tetragonal Sr8Bi4OF2 (space group I4/mmm, No. 139) by r2SCAN+rVV10 => B0 43 GPa
orthorhombic RhIrO4 (space group Cmmm, No. 65) by r2SCAN => B0 277 GPa
NaTi2Cl6 (space group C2/m) by r2SCAN+U => B0 26 GPa
monoclinic Y3RhSn3 (space group C2/m, No. 12) by r2SCAN => B0 82 GPa
monoclinic UO3 (space group C2/c, No. 15) by r2SCAN => B0 99 GPa
monoclinic Ge3S5Se (space group Cm, No. 8) by HSE06+D3(BJ) => B0 48 GPa
trigonal LaMnSbO6 (space group P312, No. 149) by r2SCAN+U => B0 150 GPa
teepleite (Na2[B(OH)4]Cl) by r2SCAN => B0 37 GPa
fcc Pt by vdW-DF-cx => B0 285 GPa; vs expt.: bulk modulus 278 GPa
Ta3B4 (space group Immm) by r2SCAN => B0 309 GPa
orthorhombic Ir4CuPd3 (space group C222, No. 21) by PBEsol => B0 292 GPa
hexagonal Mg2PtAl (space group P63/mmc, No. 194) by r2SCAN => B0 97 GPa
InGa2AlSb4 (space group Amm2) by MACE-MPA-0 (machine-learned potential) => B0 47 GPa
tetragonal Ta4Nb5Ru (space group P4/mmm, No. 123) by r2SCAN => B0 201 GPa
rhombohedral HgP (space group R-3m, No. 166) by r2SCAN => B0 27 GPa
cubic SrMn7O12 (space group Im-3, No. 204) by r2SCAN+U => B0 197 GPa
cubic CuV2S4 (space group Fd-3m, No. 227) by PBEsol => B0 104 GPa
rhombohedral KSbF6 (space group R-3, No. 148), fixed KUF6 cell by PBEsol => B0 7 GPa
NaBH4 (space group P42/nmc) by r2SCAN+D3 => B0 24 GPa; vs expt.: bulk modulus 22.2 GPa (tetragonal)
tetragonal Sr3ZrFe2O9 (space group P4/mmm, No. 123) by SevenNet-l3i5 (machine-learned potential) => B0 137 GPa
tetragonal Ti2Mn2RhIrSi2 (space group P-4m2, No. 115) by r2SCAN => B0 249 GPa
SnSi2O6 (space group C2/c) by r2SCAN => B0 109 GPa
orthorhombic Ti5Ir6Cu (space group Immm, No. 71) by r2SCAN => B0 241 GPa
9R-BaRuO3 (space group R-3m) by r2SCAN => B0 115 GPa
MnB (space group Cmcm) by r2SCAN => B0 252 GPa
tetragonal La2Rh4GeSi3 (space group P-4m2, No. 115) by r2SCAN => B0 150 GPa
hexagonal GaP (space group P-6m2, No. 187) by PBEsol => B0 85 GPa; vs expt.: GaP (zincblende, F-43m): bulk modulus 88.2 GPa (ultrasonic)
cubic SrMgAl4 (space group F-43m, No. 216) by r2SCAN => B0 57 GPa
BaPb2Te3 (space group P-3m1) by PBEsol => B0 40 GPa
cubic Sr3Pt3Bi4 (space group I-43d, No. 220) by r2SCAN+rVV10 => B0 63 GPa
orthorhombic CaCu5Ge2 (space group Immm, No. 71) by r2SCAN => B0 100 GPa
tetragonal Ca3CuON2 (space group P4/mmm, No. 123) by r2SCAN => B0 100 GPa